Calculated properties

Compound & Space group & System & experiment & Method & Remark & Result \\
\hline
Cs6AlSb3 & P21/m & - & - & r2SCAN+rVV10 & - & ΔE_hull 0.0 meV atom⁻¹; cohesive energy 2.32 eV per atom; mass density 4.54 g/cm^3; DFT+SOC formation energy -0.639 eV per atom \\
GeNa₂NpO₆ & P4₂/m, no. 84 & - & - & DFT-HSE06 & - & maximum absolute local magnetic moment on Np (atomic-sphere integration) 0.84 Bohr magnetons \\
corundum (Al₂O₃) & - & As substituting for Al (AsAl) & - & DFT-HSE06 & - & (0/2+) transition level above the valence band 3.67 eV; (0/2+) transition level below the conduction band 4.42 eV; (−/0) acceptor level above the valence band 6.08 eV; (−/0) acceptor level below the conduction band 2.01 eV; (2−/−) double acceptor level above the valence band 6.47 eV; (2−/−) double acceptor level below the conduction band 1.62 eV \\
Li₄AgAu₃Se₄ (lithium silver gold selenide) & C2/m, no. 12 & lattice fixed to that of Li₄AgAu₃S₄ & - & DFT-HSE06 & without LO-TO splitting & maximum zone-center phonon frequency (no LO-TO splitting) 444 cm-1 \\
CsHg₂F₈ (cesium mercury fluoride) & Immm, no. 71 & - & - & DFT-r2SCAN & - & d_NN(Hg–F) 1.96 Å; d_NN(Cs–F) 3.03 Å \\
Sc2AlB2 & Cmmm & - & - & DFT-r2SCAN & - & density of states at the Fermi level 0.26 per eV per atom \\
wurtzite BP & - & +2.25% (112̄0) biaxial strain & unstrained BP (F-43m): volume = 11.68 Å³/atom (diffraction) & DFT (LDA) & - & mean atomic volume 11.8 A^3/atom \\
Ti₆In₂O (titanium indium oxide) & P3̄m1, no. 164 & - & - & MACE-MPA-0 (machine-learned potential) & - & mean atomic volume 16.4 A^3/atom \\